DFT results

[DFT (LDA)] NaSnCl3 (sodium trichlorostannate) (Cmc21, No. 36): electron effective mass m* = 0.67 mₑ
[DFT-HSE06] C4N4S3 (Pbcn, No. 60): computed energy band gap = 3.6 eV
[PET-OMATPES (a learned potential that was trained on r²SCAN), at its own relaxed structure and not DFT's] C15 ZrCo2 (Fd-3m, No. 227): V/N = 14 Å³/atom; vs experiment: volume 13.89 Å³/atom (diffraction)
[DFT-r2SCAN] Sr2FeN2 (P-1, No. 2): magnetic moment per atom = 0.1 μB per atom
[DFT-r2SCAN] Na6ZnS4 (P63mc, No. 186): 11 component of the elastic stiffness tensor in Voigt notation = 59.3 GPa, 12 component of the elastic stiffness tensor in Voigt notation = 29.5 GPa, 13 component of the elastic stiffness tensor in Voigt notation = 20.2 GPa, 33 component of the elastic stiffness tensor in Voigt notation = 53.1 GPa, 44 component of the elastic stiffness tensor in Voigt notation = 16.2 GPa
[DFT-r2SCAN] Y3Mg3Pd2Ga (P-62m, No. 189): Y 4d contribution to N(EF) in states per eV per Y atom = 1.14, Pd 4d contribution to N(EF) in states per eV per Pd atom = 0.15, Ga 4s contribution to N(EF) in states per eV per Ga atom = 0.026, Ga 4p contribution to N(EF) in states per eV per Ga atom = 0.84
[DFT-r2SCAN] Y2WO4(TeO3)2 (C2/c, No. 15): hole effective mass at 13° from [101] = 0.89 mₑ, hole effective mass along the b axis = 6.4 mₑ, hole effective mass at 17° from [10−1] = 9.3 mₑ
[DFT-r2SCAN] Ca6Pt5Au (Immm, No. 71): Ca–Pt nearest-neighbor distance = 2.99 Å, Ca–Au nearest-neighbor distance = 3.05 Å
[r²SCAN+rVV10 with HSE06 band edges] InAl4Sb5 (Imm2, No. 44), Pm(In) (remark: 4f levels left out): (0/−) defect level above the top of the valence band = 1.46 eV, (0/−) defect level below the bottom of the conduction band = 0.14 eV
[SCAN+rVV10] HfTi4Mn (P-1, No. 2): density of electronic states g(E) within roughly 0.4 eV on either side of the Fermi level = 0.859 states/eV per atom
[DFT-r2SCAN] La3SnGe (Fmmm, No. 69): 5d-projected electron count per La site in the occupied bands = 2.1, lanthanum 5d band centre (filled states only, Fermi level at zero) = -1.85 eV, 4f-projected electron count per La site in the occupied bands = 0.2, lanthanum 4f band centre (filled states only, Fermi level at zero) = -1.21 eV, 5s-projected electron count per Sn site in the occupied bands = 1.4, tin 5s band centre (filled states only, Fermi level at zero) = -7.34 eV
[DFT-r2SCAN] YbGaGe (P63/mmc, No. 194): average Bader volume per Yb atom = 17.0 Å^3, average Bader volume per Ga atom = 19.8 Å^3, average Bader volume per Ge atom = 26.2 Å^3